In the lab, NbFeSb (F-43m) shows a band gap of 0.41 eV (room-temperature FTIR reflectance). With PBEsol+SOC, we obtain for NbFeSb (niobium iron antimonide) in F-43m, no. 216 a calculated bandgap energy of 0.52 eV. Calculations on Cs2Ag2HfS4 in C222 with r2SCAN+rVV10 yield a Cs root mean square displacement (1D RMSD) at 298 K of 0.159 Å, an Ag root mean square displacement (1D RMSD) at 298 K of 0.156 Å, a Hf root mean square displacement (1D RMSD) at 298 K of 0.097 Å and a S root mean square displacement (1D RMSD) at 298 K of 0.123 Å. With r²SCAN, we obtain for Rb2UO4 (rubidium monouranate) in I4/mmm, no. 139 (at 300 K) a single-grain lattice thermal conductivity κl (a axis, 100 nm grain) of 3.7 W/m·K, a lattice contribution to the thermal conductivity along b within one grain of size 100 nm of 3.7 W/m·K and a single-grain lattice thermal conductivity κl (c axis, 100 nm grain) of 1.2 W/m·K. Calculations on a neutral Cu vacancy (next to 12 Cu) in Cu7Ge in Fm-3m (32-atom cell) with HSE yield a D(E) averaged from about 0.4 eV below to about 0.4 eV above EF of 0.209 states/eV per atom.